{"formula": "hexagonal Ge1 Ni1 Zr1", "sg": "P63mc", "xc": "PET-OMat-S (machine-learned potential)", "lowest Γ-point phonon frequency excluding acoustic modes (imaginary reported as negative) [cm-1]": 133.4}
{"formula": "rhombohedral C1 N3 Ru1 Ti3", "sg": "R3m", "xc": "DFT (PBEsol)", "lowest Γ-point phonon frequency excluding acoustic modes (imaginary reported as negative) [cm-1]": 65.71}
{"formula": "Zr6AuGa", "sg": "Pm-3", "xc": "SevenNet-l3i5 (machine-learned potential)", "lowest Γ-point phonon frequency excluding acoustic modes (imaginary reported as negative) [cm-1]": 76.29}
{"formula": "zinc-blende GaN", "sg": "F-43m", "case": "+1.5% shear strain between [110] and [001]", "experiment": "unstrained GaN (sphalerite, F-43m): refractive index = 2.3 (298 K, average between LO phonon and gap (n infinity)); unstrained GaN (zinc blende, F-43m): electronic permittivity = 5.35 (single crystal, 300 K)", "xc": "PBEsol+D3(BJ)", "lowest Γ-point phonon frequency excluding acoustic modes (imaginary reported as negative) [cm-1]": 547.3, "relative permittivity εr (electronic contribution, averaged over directions)": 5.912, "n∞ (orientational average)": 2.431}
{"formula": "tetragonal Li3 Sb1 Se4", "sg": "I-42m", "xc": "DFT (PBEsol)", "lowest Γ-point phonon frequency excluding acoustic modes (imaginary reported as negative) [cm-1]": 46.03}
{"formula": "Ag2ZnSiS4", "sg": "I-4", "xc": "DFT (PBEsol)", "lowest Γ-point phonon frequency excluding acoustic modes (imaginary reported as negative) [cm-1]": 31.60, "relative permittivity εr (electronic contribution, averaged over directions)": 6.870, "n∞ (orientational average)": 2.621}
{"formula": "gamma′-Ni3Al", "sg": "Pm-3m", "xc": "SevenNet-l3i5 (machine-learned potential)", "lowest Γ-point phonon frequency excluding acoustic modes (imaginary reported as negative) [cm-1]": 189.2}
{"formula": "hexagonal Al3 Co1 Ge2 Sc3", "sg": "P-62m", "xc": "SevenNet-l3i5 (machine-learned potential)", "lowest Γ-point phonon frequency excluding acoustic modes (imaginary reported as negative) [cm-1]": 121.2}
{"formula": "rhombohedral Cd3 S7 Zn4", "sg": "R3m", "xc": "r2SCAN meta-GGA", "lowest Γ-point phonon frequency excluding acoustic modes (imaginary reported as negative) [cm-1]": 25.76, "average κL at 300 K [W m-1 K-1]": 7.143, "lattice thermal conductivity perpendicular to the c axis at 300 K [W m-1 K-1]": 7.726, "c-axis lattice thermal conductivity at 300 K [W m-1 K-1]": 5.978, "average lattice thermal conductivity of the isotopically pure crystal at 300 K [W m-1 K-1]": 7.397}
{"formula": "monoclinic Ca1 O8 P2 Sn1", "sg": "C2/m", "xc": "MACE-MPA-0 (machine-learned potential)", "lowest Γ-point phonon frequency excluding acoustic modes (imaginary reported as negative) [cm-1]": 76.26}
{"formula": "tetragonal Ba2 Cd1 O6 W1", "sg": "I4/m", "case": "at 6 GPa", "xc": "r2SCAN meta-GGA", "lowest Γ-point phonon frequency excluding acoustic modes (imaginary reported as negative) [cm-1]": 49.17, "relative permittivity εr (electronic contribution, averaged over directions)": 4.479, "n∞ (orientational average)": 2.116, "Δn (ne − no)": 0.008}
{"formula": "orthorhombic Cd1 Hg3 S1 Te3", "sg": "Amm2", "xc": "GAM", "lowest Γ-point phonon frequency excluding acoustic modes (imaginary reported as negative) [cm-1]": 16.13}
{"formula": "trigonal Bi2 Ca1 Mg2", "sg": "P-3m1", "experiment": "thermal conductivity = 2.9 W/(m K) (polycrystal, 302 K, less the electrons' part)", "xc": "r2SCAN meta-GGA", "lowest Γ-point phonon frequency excluding acoustic modes (imaginary reported as negative) [cm-1]": 58.58, "average κL at 300 K [W m-1 K-1]": 4.868, "lattice thermal conductivity perpendicular to the c axis at 300 K [W m-1 K-1]": 4.871, "c-axis lattice thermal conductivity at 300 K [W m-1 K-1]": 4.861, "average lattice thermal conductivity of the isotopically pure crystal at 300 K [W m-1 K-1]": 4.897}
{"formula": "tetragonal P1 Si1 W2", "sg": "P4mm", "xc": "DFT-LDA", "lowest Γ-point phonon frequency excluding acoustic modes (imaginary reported as negative) [cm-1]": 156.5}
{"formula": "monoclinic Ni1 Pt1 S4", "sg": "P2/m", "xc": "HSE06+D3(BJ)", "lowest Γ-point phonon frequency excluding acoustic modes (imaginary reported as negative) [cm-1]": 155.6}
{"formula": "rhombohedral C3 Ga4", "sg": "R-3m", "xc": "SevenNet-0 (machine-learned potential)", "lowest Γ-point phonon frequency excluding acoustic modes (imaginary reported as negative) [cm-1]": 78.75}
{"formula": "orthorhombic Ba1 Ge6 Ir2 La1", "sg": "Amm2", "case": "in the BaSrIr2Ge6 lattice", "xc": "MACE-MPA-0 (machine-learned potential)", "lowest Γ-point phonon frequency excluding acoustic modes (imaginary reported as negative) [cm-1]": 63.91}
{"formula": "tetragonal Cl4 Si1", "sg": "I-42m", "xc": "rVV10", "lowest Γ-point phonon frequency excluding acoustic modes (imaginary reported as negative) [cm-1]": 65.78}
{"formula": "cubic Ag1 Hf1 Rh1 Sn1", "sg": "F-43m", "xc": "MACE-MPA-0 (machine-learned potential)", "lowest Γ-point phonon frequency excluding acoustic modes (imaginary reported as negative) [cm-1]": 74.58}
{"formula": "orthorhombic Cu1 S1 Se1 Tl1", "sg": "I212121", "xc": "PET-MAD-S 1.6 (machine-learned potential)", "lowest Γ-point phonon frequency excluding acoustic modes (imaginary reported as negative) [cm-1]": 50.56}
{"formula": "rhombohedral Ba1 Cd1 Ni2", "sg": "R-3m", "xc": "HSE06 hybrid DFT", "lowest Γ-point phonon frequency excluding acoustic modes (imaginary reported as negative) [cm-1]": 51.66}
{"formula": "InGa3AlAs2Sb3", "sg": "Cm", "case": "at 4.5 GPa", "xc": "r2SCAN meta-GGA", "lowest Γ-point phonon frequency excluding acoustic modes (imaginary reported as negative) [cm-1]": 36.47}
{"formula": "rhombohedral B7 Bi3 P2 Sb2", "sg": "R3m", "case": "at 5 GPa", "xc": "SevenNet-l3i5 (machine-learned potential)", "lowest Γ-point phonon frequency excluding acoustic modes (imaginary reported as negative) [cm-1]": 36.95}
{"formula": "trigonal Al2 In1 N1 P2", "sg": "P3m1", "xc": "DFT (PBEsol)", "lowest Γ-point phonon frequency excluding acoustic modes (imaginary reported as negative) [cm-1]": 71.04}
{"formula": "A-Gd2O3", "case": "biaxially strained by -1.2% in the (10-10) plane", "xc": "DFT (PBEsol)", "lowest Γ-point phonon frequency excluding acoustic modes (imaginary reported as negative) [cm-1]": 105.2}
{"formula": "rhombohedral Nb1 O3 Rb1", "sg": "R3m", "xc": "SevenNet-l3i5 (machine-learned potential)", "lowest Γ-point phonon frequency excluding acoustic modes (imaginary reported as negative) [cm-1]": 147.9}
{"formula": "tetragonal Be1 Sb4 Si2 Zn1", "sg": "I-4", "xc": "DFT (PBEsol)", "lowest Γ-point phonon frequency excluding acoustic modes (imaginary reported as negative) [cm-1]": 64.26}
{"formula": "orthorhombic O4 W1 Yb1", "sg": "Cmmm", "xc": "r2SCAN meta-GGA", "lowest Γ-point phonon frequency excluding acoustic modes (imaginary reported as negative) [cm-1]": -87.79}
{"formula": "rhombohedral Al4 As7 Ga3", "sg": "R3m", "xc": "r2SCAN meta-GGA", "lowest Γ-point phonon frequency excluding acoustic modes (imaginary reported as negative) [cm-1]": 37.96, "average κL at 300 K [W m-1 K-1]": 36.62, "lattice thermal conductivity perpendicular to the c axis at 300 K [W m-1 K-1]": 42.63, "c-axis lattice thermal conductivity at 300 K [W m-1 K-1]": 24.59, "average lattice thermal conductivity of the isotopically pure crystal at 300 K [W m-1 K-1]": 37.12}
{"formula": "Co2TiSi2", "sg": "I4/mmm", "xc": "DFT (PBEsol)", "lowest Γ-point phonon frequency excluding acoustic modes (imaginary reported as negative) [cm-1]": 175.6, "phonon contribution to the basal-plane electrical resistivity at 300 K [μΩ cm]": 22.91, "phonon-induced electrical resistivity in the c direction at 300 K [μΩ cm]": 9.558, "electron-phonon interaction constant lambda": 0.245, "300 K electron mean free path [nm]": 7.398}
{"formula": "tetragonal Mg2 P4 Pb1 Si1", "sg": "I-4", "xc": "DFT (PBEsol)", "lowest Γ-point phonon frequency excluding acoustic modes (imaginary reported as negative) [cm-1]": 79.92}
{"formula": "tetragonal La1 Ni1 P1", "sg": "I41md", "xc": "MACE-MPA-0 (machine-learned potential)", "lowest Γ-point phonon frequency excluding acoustic modes (imaginary reported as negative) [cm-1]": 84.14}